Simulation summary

Q: What does GGA-PBEsol give for CaTl (space group R-3m)?
A: The a-axis lattice constant is 5.396 Å, the lattice constant c is 6.606 Å, the D$_{calc}$ is 7.310 g/cm³, the average nearest-neighbor distance is 3.303 Å and the mean interatomic distance between thallium and its 8 nearest neighbouring atoms is 3.304 Å.

In the lab, TlGaTe2 (I4/mcm) shows a = 8.429 Å.
Task: estimate the GGA-PBEsol result for TlGaTe2 (space group I4/mcm).
Answer: a-axis lattice constant 8.331 Å, lattice constant c 6.756 Å, D$_{calc}$ 7.499 g/cm³, average nearest-neighbor distance 2.837 Å and minimum nearest-neighbour distance 2.656 Å

Q: What does r²SCAN give for TiSiC$_{2}$ (space group P3m1) (ε_[11-20] = +1.5%, uniaxial)?
A: The a-axis lattice constant is 3.243 Å, the lattice constant c is 5.108 Å, the D$_{calc}$ is 3.538 g/cm³, the average nearest-neighbor distance is 1.915 Å, the minimum distance from Ti to its nearest neighbors is 1.973 Å and the distance from Ti to its farthest first-shell neighbor is 2.116 Å.

As measured, ZrAg (P4/nmm) at ambient pressure has a = 3.468, c = 6.603 Å (diffraction).
Q: What does GGA-PBEsol give for B11 ZrAg (space group P4/nmm) (at 12 GPa)?
A: The a-axis lattice constant is 3.355 Å, the lattice constant c is 6.342 Å, the D$_{calc}$ is 9.262 g/cm³, the average nearest-neighbor distance is 2.802 Å, the minimum distance from Zr to its nearest neighbors is 2.829 Å and the distance from Zr to its farthest first-shell neighbor is 3.362 Å.

When SiO2 (phase not stated) at ambient pressure is measured, the density is 2.65 g/cm³ (crystalline). When SiO2 (β-cristobalite, I-42d) at ambient pressure is measured, a = 5.07, c = 7.17 Å.
Q: What does r²SCAN give for beta-cristobalite silicon dioxide (space group I-42d) (pressure: 2 GPa)?
A: The a-axis lattice constant is 4.780 Å, the lattice constant c is 7.286 Å, the D$_{calc}$ is 2.397 g/cm³, the average nearest-neighbor distance is 1.612 Å, the minimum distance from O to its nearest neighbors is 1.612 Å and the distance from O to its farthest first-shell neighbor is 1.612 Å.

Experimentally, BaFCl (P4/nmm) has a = 4.394 Å and a density of 4.51 g/cm³ (tetragonal, 291 K).
Task: estimate the r²SCAN result for matlockite-type BaFCl.
Answer: a-axis lattice constant 4.400 Å, D$_{calc}$ 4.551 g/cm³ and average nearest-neighbor distance 2.839 Å

Task: estimate the GGA-PBEsol result for CuAl$_{3}$ (space group Cmmm).
Answer: a-axis lattice constant 5.448 Å, b-axis lattice constant 7.774 Å, lattice constant c 2.783 Å, D$_{calc}$ 4.071 g/cm³ and average nearest-neighbor distance 2.724 Å

When LiPN2 (I-42d) at ambient pressure is measured, a = 4.575, c = 7.118 Å (quoted from Schnick and Luecke).
Task: estimate the GGA-PBEsol result for LiPN2 (space group I-42d) (at 5 GPa).
Answer: a-axis lattice constant 4.476 Å, lattice constant c 7.183 Å, D$_{calc}$ 3.043 g/cm³, average nearest-neighbor distance 1.737 Å, minimum distance from P to its nearest neighbors 1.635 Å and distance from P to its farthest first-shell neighbor 1.635 Å

Task: estimate the r²SCAN result for W$_{2}$MoSi$_{6}$ (space group Fmmm).
Answer: a-axis lattice constant 4.540 Å, b-axis lattice constant 7.809 Å and lattice constant c 13.62 Å

Task: estimate the rev-vdW-DF2 result for Pt$_{2}$SSe$_{3}$ (space group Pm).
Answer: a-axis lattice constant 4.968 Å, b-axis lattice constant 3.733 Å, lattice constant c 6.465 Å, D$_{calc}$ 9.130 g/cm³, average nearest-neighbor distance 2.478 Å and β (conventional cell) 90.23 degrees

As measured, HfN (cubic, Fm-3m) at ambient pressure has a = 4.526 Å and a density of 13.7 g/cm³ (approximate).
Task: estimate the GGA-PBEsol result for rock-salt HfN (space group Fm-3m) (at 4.5 GPa).
Answer: a-axis lattice constant 4.479 Å, D$_{calc}$ 14.23 g/cm³, average nearest-neighbor distance 2.239 Å, minimum distance from Hf to its nearest neighbors 2.239 Å, distance from Hf to its farthest first-shell neighbor 2.239 Å and volume change -1.521 %

Q: What does GGA-PBEsol give for Co substituting for Os in omeiite (OsAs2) (space group Pnnm) (under +0.5% of biaxial strain in the (010) plane, 1 in 8)?
A: The a-axis lattice constant is 5.455 Å, the b-axis lattice constant is 6.143 Å, the lattice constant c is 3.025 Å, the mean dopant-site bond length (CN = 6) is 2.412 Å and the relative change in volume per atom is -0.621 %.

Experiment gives Y (P63/mmc) a = 3.65, c = 5.741 Å (hcp, 298 K) and a density of 4.472 g/cm³ (hcp, 298 K).
Q: What does GGA-PBEsol give for hcp yttrium?
A: The a-axis lattice constant is 3.598 Å, the lattice constant c is 5.597 Å, the D$_{calc}$ is 4.706 g/cm³, the average nearest-neighbor distance is 3.485 Å, the minimum distance from Y to its nearest neighbors is 3.485 Å and the distance from Y to its farthest first-shell neighbor is 3.598 Å.

Measurements on Mg2Sn (Fm-3m) at ambient pressure find a = 6.762 Å (300 K). Measurements on Mg2Sn (cubic, Fm-3m) at ambient pressure find a density of 3.5 g/cm³.
Task: estimate the GGA-PBEsol result for cubic dimagnesium stannide (pressure: 0.5 GPa).
Answer: a-axis lattice constant 6.717 Å, D$_{calc}$ 3.668 g/cm³, average nearest-neighbor distance 2.908 Å, minimum distance from Mg to its nearest neighbors 2.908 Å, distance from Mg to its farthest first-shell neighbor 2.908 Å and volume change -1.106 %

Experiment gives unstrained H2CdO2 (brucite type, P-3m1) a = 3.499 Å. Experiment gives unstrained H2CdO2 (trigonal, P-3m1) a density of 4790 kg/m³ (288 K).
Task: estimate the PBE+D3(BJ) result for H2CdO2 (space group P-3m1) (-1.6% biaxial strain in the (0001) plane).
Answer: a-axis lattice constant 3.500 Å, lattice constant c 4.655 Å, D$_{calc}$ 4.925 g/cm³, average nearest-neighbor distance 1.250 Å and lattice strain perpendicular to the (0001) planes 1.355 %

Experiment gives BaTiO3 (phase not stated) at ambient pressure a density of 6.017 g/cm³ (annealed commercial powder, X-ray diffraction). Experiment gives BaTiO3 (rhombohedral, R3m) at ambient pressure a = 5.656, c = 6.951 Å (hexagonal axes).
Q: What does GGA-PBEsol give for rhombohedral barium titanium oxide (pressure: 5 GPa)?
A: The a-axis lattice constant is 5.574 Å, the lattice constant c is 6.833 Å, the D$_{calc}$ is 6.319 g/cm³, the average nearest-neighbor distance is 2.077 Å, the minimum distance from Ti to its nearest neighbors is 1.909 Å and the distance from Ti to its farthest first-shell neighbor is 2.037 Å.

In the lab, KNO3 (R3m) at ambient pressure shows a = 5.47, c = 8.992 Å (single crystal, 298 K, single-crystal X-ray diffraction). In the lab, KNO3 (orthorhombic, Pnma) at ambient pressure shows a density of 2.11 g/cm³ (298 K).
Q: What does GGA-PBEsol give for nitrate of potash (KNO$_{3}$) (space group R3m) (pressure: 16 GPa)?
A: The a-axis lattice constant is 5.111 Å, the lattice constant c is 6.874 Å, the D$_{calc}$ is 3.239 g/cm³, the average nearest-neighbor distance is 1.508 Å, the minimum distance from O to its nearest neighbors is 1.250 Å and the distance from O to its farthest first-shell neighbor is 1.250 Å.

As measured, PbS (Fm-3m) has a = 5.936 Å (galena) and a density of 7.6 g/cm³ (rock salt, 300 K).
Q: What does r²SCAN give for galena (PbS) (space group Fm-3m)?
A: The a-axis lattice constant is 5.975 Å, the D$_{calc}$ is 7.451 g/cm³, the average nearest-neighbor distance is 2.987 Å, the minimum distance from Pb to its nearest neighbors is 2.987 Å and the distance from Pb to its farthest first-shell neighbor is 2.987 Å.

Q: What does GGA-PBEsol give for the Al_Si defect in CePd2Si2 (space group I4/mmm) (under -1.6% of biaxial strain in the (001) plane, 1 in 10)?
A: The a-axis lattice constant is 4.066 Å, the lattice constant c is 10.23 Å, the mean dopant-site bond length (CN = 5) is 2.466 Å and the relative change in volume per atom is 0.681 %.

In experiments on CdBiS2Cl (Pnma), a = 9.541 Å (293.15 K, X-ray diffraction, on the paper's own axes).
Q: What does GGA-PBEsol give for CdBiS$_{2}$Cl (space group Pnma)?
A: The a-axis lattice constant is 9.387 Å, the b-axis lattice constant is 3.954 Å, the lattice constant c is 12.52 Å, the D$_{calc}$ is 6.017 g/cm³, the average nearest-neighbor distance is 2.604 Å and the minimum nearest-neighbour distance is 2.556 Å.

In experiments on Li3Bi (Fm-3m), a = 6.71 Å (DO_3) and the density is 4.98 g/cm³ (cubic).
Q: What does GGA-PBEsol give for cubic trilithium bismuthide?
A: The a-axis lattice constant is 6.645 Å, the D$_{calc}$ is 5.202 g/cm³ and the average nearest-neighbor distance is 2.877 Å.

Task: estimate the GGA-PBEsol result for Pb2HfNbO6 (space group P4/mmm) (+1.2% biaxial strain in the (110) plane).
Answer: a-axis lattice constant 4.071 Å, lattice constant c 8.256 Å, D$_{calc}$ 9.489 g/cm³, average nearest-neighbor distance 2.196 Å, minimum distance from Nb to its nearest neighbors 2.030 Å and distance from Nb to its farthest first-shell neighbor 2.036 Å

Task: estimate the GGA-PBEsol result for monoclinic Ba1 Ge4 Rh4 Sr1 (space group C2/m).
Answer: a-axis lattice constant 11.86 Å, b-axis lattice constant 4.179 Å and lattice constant c 8.366 Å

Q: What does GGA-PBEsol give for zinc silicon nitride (ZnSiN$_{2}$) (space group R-3m) (biaxial ε$_{∥}$ = +1.6%, (0001) plane)?
A: The a-axis lattice constant is 2.863 Å, the lattice constant c is 14.79 Å, the D$_{calc}$ is 5.764 g/cm³, the average nearest-neighbor distance is 2.002 Å, the minimum distance from Si to its nearest neighbors is 1.934 Å and the distance from Si to its farthest first-shell neighbor is 1.934 Å.

Q: What does PBE+D3(BJ) give for Ga$_{8}$Se$_{5}$S$_{3}$ (space group P3m1)?
A: The a-axis lattice constant is 3.706 Å, the lattice constant c is 31.37 Å, the D$_{calc}$ is 4.667 g/cm³, the average nearest-neighbor distance is 2.421 Å, the minimum distance from Ga to its nearest neighbors is 2.375 Å and the distance from Ga to its farthest first-shell neighbor is 2.457 Å.

In experiments on Sr2ZnN2 (I4/mmm), a = 3.857, c = 12.935 Å (diffraction).
Q: What does GGA-PBEsol give for Sr$_{2}$ZnN$_{2}$ (space group I4/mmm)?
A: The a-axis lattice constant is 3.827 Å, the lattice constant c is 12.71 Å, the D$_{calc}$ is 4.793 g/cm³, the average nearest-neighbor distance is 2.101 Å and the mean interatomic distance between strontium and its 5 nearest neighbouring atoms is 2.674 Å.

Task: estimate the GGA-PBEsol result for WMoN$_{2}$ (space group Imm2).
Answer: a-axis lattice constant 2.845 Å, b-axis lattice constant 5.697 Å, lattice constant c 4.928 Å, D$_{calc}$ 12.80 g/cm³ and average nearest-neighbor distance 2.154 Å

Q: What does r²SCAN give for ZrSiC$_{2}$ (space group P3m1)?
A: The a-axis lattice constant is 3.378 Å, the lattice constant c is 5.410 Å, the D$_{calc}$ is 4.452 g/cm³, the average nearest-neighbor distance is 1.954 Å, the minimum distance from Si to its nearest neighbors is 1.852 Å and the distance from Si to its farthest first-shell neighbor is 2.016 Å.

Measurements on K2Se (Fm-3m) find a = 7.692 Å (antifluorite) and a density of 2.29 g/cm³.
Task: estimate the GGA-PBEsol result for antifluorite dipotassium selenide.
Answer: a-axis lattice constant 7.584 Å, D$_{calc}$ 2.393 g/cm³, average nearest-neighbor distance 3.284 Å and mean interatomic distance between selenium and its 8 nearest neighbouring atoms 3.284 Å

When CaZn2Sb2 (P-3m1) is measured, a = 4.434, c = 7.449 Å (trigonal CaAl2Si2 type, 173 K, single crystal x-ray diffraction).
Q: What does r²SCAN give for CaZn2Sb2 (space group P-3m1)?
A: The a-axis lattice constant is 4.441 Å, the lattice constant c is 7.463 Å, the D$_{calc}$ is 5.398 g/cm³ and the average nearest-neighbor distance is 2.794 Å.

In experiments on K3Sb (P63/mmc), a = 6.037, c = 10.717 Å (Na3As type) and the density is 2.35 g/cm³ (Na3As type).
Task: estimate the r²SCAN result for K3Sb (space group P63/mmc).
Answer: a-axis lattice constant 6.076 Å, lattice constant c 10.77 Å, D$_{calc}$ 2.305 g/cm³ and average nearest-neighbor distance 3.546 Å

Measurements on unstrained Sb (A7, R-3m) find a = 4.3, c = 11.24 Å (hexagonal axes). Measurements on unstrained Sb (trigonal, R-3m) find a density of 6.62 g/cm³ (293 K).
Task: estimate the GGA-PBEsol result for rhombohedral elemental antimony (space group R-3m) (ε_[1-100] = -0.5%, uniaxial).
Answer: a-axis lattice constant 4.306 Å, lattice constant c 11.09 Å, D$_{calc}$ 6.792 g/cm³, average nearest-neighbor distance 2.919 Å, minimum distance from Sb to its nearest neighbors 2.919 Å and distance from Sb to its farthest first-shell neighbor 3.301 Å